First-principles data

According to a Pourbaix diagram (r2SCAN, with tabulated energies of ions and oxides), NiSi2 (space group Fm-3m) (pH: 14) has a ΔG_pbx (pH 14, 0 V) of 2.54 eV atom⁻¹, an atomic fraction lost to dissolution or gas evolution at pH 14 and 0 V (excluding O and H) of 67 % and a Pilling–Bedworth ratio for the O-containing solids formed at pH 14 and 0 V of 0.0.